At the DFT (PBEsol) level, GeHf$_{2}$S$_{2}$Si in P$\bar{4}$m2 shows a mean linear thermal expansivity at 300 K of 8.314 10⁻⁶/K, an overall Grueneisen parameter (T = 300 K) of 1.581, a constant-pressure heat capacity (Cp) at 300 K of 136.38 J/(mol K) and an entropy at 298.15 K of 162.84 J/(mol K).
At the DFT (PBEsol) level, CdS$_{2}$Zn in P$\bar{4}$m2 shows a softest optical mode frequency at q = 0 (negative if unstable) of 47.71 cm^-1, a mean linear thermal expansivity at 300 K of 5.432 10⁻⁶/K, an overall Grueneisen parameter (T = 300 K) of 0.649, a constant-pressure heat capacity (Cp) at 300 K of 91.72 J/(mol K) and an entropy at 298.15 K of 131.88 J/(mol K).
According to DFT (PBEsol), fluorite-type SrCl2 in Fm-3m has a softest optical mode frequency at q = 0 (negative if unstable) of 140.7 cm^-1, a mean linear thermal expansivity at 300 K of 23.35 10⁻⁶/K, an overall Grueneisen parameter (T = 300 K) of 1.842, a constant-pressure heat capacity (Cp) at 300 K of 74.79 J/(mol K) and an entropy at 298.15 K of 114.24 J/(mol K). Experimentally, SrCl2 (Fm-3m) has a linear thermal expansion coefficient of 20.8 10⁻⁶/K (273 K, constant term of fitted polynomial, slightly extrapolated to 0 °C, X-ray diffraction), a heat capacity of 18.07 cal/(mol K) (α, 298 K) and a standard entropy of 120 J/(mol K) (298 K).
At the DFT (PBEsol) level, WC-type MoP (external pressure of 8 GPa) shows an entropy at 298.15 K of 39.08 J/(mol K).
At the PET-OMAD-S (machine-learned potential) level, Mo shows a mean linear thermal expansivity at 300 K of 5.488 10⁻⁶/K, an overall Grueneisen parameter (T = 300 K) of 1.690, a constant-pressure heat capacity (Cp) at 300 K of 23.45 J/(mol K) and an entropy at 298.15 K of 29.04 J/(mol K). When it is measured, the linear thermal expansion coefficient is 5 10⁻⁶/K (298 K), the Grüneisen parameter is 1.52, the heat capacity is 24.9 J/(mol K) (300 K) and the standard entropy is 6.83 cal/(mol K) (298 K, low-temperature calorimetry).
According to PET-OMAD-S (machine-learned potential), Al4P3As in R3m has a softest optical mode frequency at q = 0 (negative if unstable) of 65.01 cm^-1, a mean linear thermal expansivity at 300 K of 3.418 10⁻⁶/K, an overall Grueneisen parameter (T = 300 K) of 0.487, a constant-pressure heat capacity (Cp) at 300 K of 169.04 J/(mol K) and an entropy at 298.15 K of 183.04 J/(mol K).
According to DFT (PBEsol), BeSiZr in P6$_{3}$/mmc has an entropy at 298.15 K of 55.29 J/(mol K).
According to DFT (PBEsol), AuMgSb in F$\bar{4}$3m has a mean linear thermal expansivity at 300 K of 14.09 10⁻⁶/K, an overall Grueneisen parameter (T = 300 K) of 1.894, a constant-pressure heat capacity (Cp) at 300 K of 73.92 J/(mol K) and an entropy at 298.15 K of 118.83 J/(mol K).
At the PBEsol, quasi-harmonic to first order, at constant pressure, with the electrons' part, if any level, BeCd$_{3}$S$_{4}$ in I$\bar{4}$2m shows an isobaric heat capacity C$_{p}$ at 300 K (PBEsol) of 177.6 J/(mol K).
At the r2SCAN with the coupling to phonons level, B$_{2}$Ru$_{3}$Y in P6/mmm shows a Sommerfeld constant γ from r2SCAN of 13.65 mJ/(mol K²). Measurements on B2Ru3Y (P6/mmm) find a Sommerfeld coefficient of 14.88 mJ/(mol K²) (at a low temperature, from the heat capacity, on a polycrystal).
At the PET-OMAD-S (machine-learned potential) level, B$_{8}$Hf$_{3}$Ti in P6/mmm shows a mean linear thermal expansivity at 300 K of 6.000 10⁻⁶/K, an overall Grueneisen parameter (T = 300 K) of 1.422, a constant-pressure heat capacity (Cp) at 300 K of 197.3 J/(mol K) and an entropy at 298.15 K of 165.8 J/(mol K).
According to DFT (PBEsol), SrCaMg4Sb4 in C2/m has a mean linear thermal expansivity at 300 K of 13.77 10⁻⁶/K, an overall Grueneisen parameter (T = 300 K) of 1.251, a constant-pressure heat capacity (Cp) at 300 K of 240.8 J/(mol K) and an entropy at 298.15 K of 370.4 J/(mol K).
At the r2SCAN+D4, quasi-harmonic to first order, at constant pressure, with the electrons' part, if any level, HLuO$_{2}$ in Pmn2$_{1}$ shows a r2SCAN-calculated heat capacity Cp at 300 K of 65.2 J/(mol K).
According to PBEsol, harmonic, at constant volume, BeNa$_{2}$O$_{2}$ in Ibam has an isochoric heat capacity at T = 298 K from harmonic lattice dynamics (DFT-PBEsol) of 93.5 J/(mol K).
According to PET-OMAD, quasi-harmonic to first order, at constant pressure (on a structure that the potential relaxed and DFT didn't), GeSiTcY in Cmcm has a heat capacity at constant pressure at 300 K by a learned potential of 92.0 J/(mol K).
At the PET-OMat, harmonic (on a structure that the potential relaxed and DFT didn't) level, Li$_{7}$N$_{6}$U$_{2}$ in Cmmm shows a MLIP ratio of the top to the bottom of the first phonon gap (1 if gapless) of 1, a MLIP zero-point energy E$_{ZPE}$ of 61.7 meV atom⁻¹, a S$_{vib}$ (298 K, MLIP) of 286 J/(mol K) and a harmonic heat capacity at 298 K by a learned potential of 298 J/(mol K).